Calculated properties

Q: What does sX-LDA give for KTaN2 (space group I-42d, #122)?
A: The calculated band gap is 3.1 eV.
Experimentally, KTaN2 (Pbca) has a band gap of 2.5 eV (powder, diffuse reflectance).

Q: What does HISS give for InGaMgO4 (space group R3m)?
A: The calculated band gap is 4.9 eV.

Q: What does r²SCAN+rVV10 give for HfNiBi (space group Pmma, #51)?
A: The calculated band gap is 0.0 eV.

Task: estimate the HSE result for Cs2Tl2TeSe2 (space group C2/m, #12).
Answer: calculated band gap 0.7 eV

Q: What does HSE give for Sc2HfZn (space group P4/mmm)?
A: The calculated band gap is 0.0 eV.

Q: What does r²SCAN give for ZrCo3Ga2 (space group P-3m1, #164)?
A: The calculated band gap is 0.0 eV.

Task: estimate the HSE result for C10H8Cl2O3 (space group Cc, #9).
Answer: calculated band gap 3.7 eV

Task: estimate the r²SCANh result for Li6Mg6GaAlP8 (space group P-42m, #111).
Answer: calculated band gap 2.6 eV

Q: What does HSE give for CsNaMnCl6 (space group P312, #149)?
A: The calculated band gap is 2.4 eV.

Q: What does r²SCAN+rVV10 give for C17H11Cl2N3O (space group P-1, #2)?
A: The calculated band gap is 2.4 eV.

Q: What does r²SCAN+rVV10 give for CHO (space group P-1, #2)?
A: The calculated band gap is 3.4 eV.

Q: What does HSE give for PdTeO3 (space group P2_1/m, #11)?
A: The calculated band gap is 2.1 eV.

Q: What does vdW-DF give for Ba2MgCdAu4Zn2 (space group C222, #21)?
A: The calculated band gap is 0.0 eV.

Task: estimate the HSE result for SrS2 (space group Immm) (on the lattice of BaS2).
Answer: calculated band gap 2.0 eV
In experiments on SrS2 (C2/c), the band gap is 2.47 eV (nanostructure, diffuse reflectance).

Q: What does G0W0 with spin-orbit coupling give for Sn3Ta4O13 (space group R3, #146)?
A: The calculated band gap is 4.0 eV.

Task: estimate the evGW@r²SCAN result for CaZnOS (space group P3m1).
Answer: calculated band gap 4.8 eV
When CaZnOS (P63mc) is measured, the band gap is 3.7 eV (experimental value quoted from Sambrook et al. 2007).

Task: estimate the r²SCAN result for K7Th6F31 (space group R3, #146).
Answer: calculated band gap 7.4 eV

Task: estimate the HSE result for ZnGe(PO4)2 (space group C2/m, #12).
Answer: calculated band gap 5.1 eV

Task: estimate the HISS result for MoPdGe (space group P-62m, #189) (constrained to the TiPdGe lattice).
Answer: calculated band gap 0.0 eV

Task: estimate the DD-r²SCANH with spin-orbit coupling result for Zn2AlO2N (space group Cmc2_1, #36).
Answer: calculated band gap 4.2 eV

Q: What does r²SCAN give for LiVO2F2 (space group P2_1/m, #11)?
A: The calculated band gap is 2.3 eV.

Q: What does HSE12s give for a (001) film of NbGe (about 10 Å thick)?
A: The calculated band gap is 0.0 eV.

Task: estimate the r²SCAN result for Ti3V2Zn (space group P4/mmm, #123).
Answer: calculated band gap 0.0 eV

Task: estimate the r²SCANh result for Ga2ClBr5 (space group Pm, #6).
Answer: calculated band gap 4.6 eV

Task: estimate the r²SCAN-L result for In3Al2Sb3As2 (space group Cm, #8) (biaxially strained by +1% in the (001) plane).
Answer: calculated band gap 0.4 eV

Task: estimate the DD-RSH-CAM result for CuNbO3 (space group C2/m, #12) (biaxially strained by +3% in the (100) plane).
Answer: calculated band gap 3.1 eV
Measurements on unstrained CuNbO3 (C2/m) find a band gap of 1.89 eV (powder, diffuse reflectance).

Q: What does AM05+SOC give for TiN (space group P-6m2, #187)?
A: The calculated band gap is 0.0 eV.
Experiment gives TiN (phase not stated) a band gap of 0 eV (metallic, no gap).

Q: What does LDA (VWN) give for ZnHfN2 (space group I4_1/amd, #141)?
A: The calculated band gap is 1.0 eV.

Q: What does GGA-PBEsol give for Ca4MgPdSi2 (space group I4/mcm, #140)?
A: The calculated band gap is 0.0 eV.

Task: estimate the r²SCAN+D3(BJ) result for CSe2 (space group C2/c, #15).
Answer: calculated band gap 2.1 eV

Q: What does HSE give for PbGe13Si2 (space group P3m1, #156)?
A: The calculated band gap is 0.0 eV.

Q: What does HSE give for K3OsNb2O6(BO3)2 (space group Ima2, #46)?
A: The calculated band gap is 2.0 eV.